First-principles data

Q: What does r2SCAN+rVV10 give for arsenolite (arsenic(III) oxide)?
A: The compression modulus is 14 GPa.
When it is measured, the bulk modulus is 10.78 GPa (high-pressure XRD).

Task: estimate the PBEsol result for orthorhombic Si2Ge3C [Imm2, #44].
Answer: compression modulus 100 GPa

Q: What does r2SCAN give for monoclinic La8Co3Ru [Cm, #8]?
A: The compression modulus is 30 GPa.

Q: What does r2SCAN give for monoclinic Mg2CoSn2 [P2_1/m, #11]?
A: The compression modulus is 58 GPa.

Q: What does r2SCAN give for monoclinic CrTi2S4 [C2/m, #12]?
A: The compression modulus is 76 GPa.

Q: What does r2SCAN give for monoclinic Ca7LaPt2 [C2, #5]?
A: The compression modulus is 23 GPa.

Task: estimate the r2SCAN result for cubic Y4ZnAl12 [Im-3m, #229].
Answer: compression modulus 76 GPa

Q: What does r2SCAN give for tetragonal NdFe2Ge2 [I4/mmm, #139]?
A: The compression modulus is 107 GPa.

Q: What does r2SCAN give for monoclinic La8Ir4In [C2/m, #12]?
A: The compression modulus is 47 GPa.

Task: estimate the r2SCAN+rVV10 result for trigonal SrCa2Sb2 [P-3m1, #164].
Answer: compression modulus 34 GPa

Q: What does PET-OMAD-S (machine-learned potential) give for orthorhombic Cu2HgPbSe2Te2 [Fmm2, #42]?
A: The compression modulus is 50 GPa.

Q: What does r2SCAN give for cubic FeCoNi2 [F-43m, #216]?
A: The compression modulus is 202 GPa.

Task: estimate the r2SCAN result for Sc2InIrO8 [Cmmm].
Answer: compression modulus 178 GPa

Task: estimate the PBEsol result for In4AuCu [I422].
Answer: compression modulus 78 GPa

Q: What does r2SCAN give for orthorhombic Y3O4Br [Cmcm, #63]?
A: The compression modulus is 112 GPa.

Task: estimate the r2SCAN result for NaCl-type magnesium polonide.
Answer: compression modulus 43 GPa